Within DFT-HSE06, BaSrMgSi₂O₇ [P2₁] is found to have a formation energy of -3.13 eV per atom. Within MACE-MPA-0 (machine-learned potential), Ag₂ZnSnS₂Te₂ [Ama2] is found to have a formation energy of -0.24 eV per atom. hexagonal ZrO was studied in DFT (LDA) (remark: doubtful: it includes the strain energy of another functional's geometry), where its formation energy equals -3.06 eV per atom. Sr₂NdBiO₆ [P2₁/c] was studied in r²SCAN+rVV10, where its formation energy equals -2.65 eV per atom. Within DFT-PBEsol, TiAl₂ [Cmcm] is found to have a formation energy of -0.35 eV per atom. NiPt [Pmma] was studied in DFT-r2SCAN, where its formation energy equals -0.09 eV per atom. Measurements on NiPt (P4/mmm) find a formation enthalpy of -19 kJ/mol (298 K, calorimetry). PuGeF6 [Fm-3m] was studied in DFT-r2SCAN, where its formation energy equals -3.11 eV per atom. Rh₂CuZn₃ [Cmmm] was studied in DFT-r2SCAN, where its formation energy equals -0.40 eV per atom. Hf₃Pt₄Sb₄ [I4̄2m] was studied in DFT-r2SCAN, where its formation energy equals -0.96 eV per atom. Mg5Au4Bi [P4/mmm] was studied in DFT-PBEsol, where its formation energy equals -0.51 eV per atom. YCoSn2 [Cmcm] was studied in DFT-r2SCAN, where its formation energy equals -0.40 eV per atom. EuAuSb [P6₃/mmc] was studied in r²SCAN+D3, where its formation energy equals -1.00 eV per atom.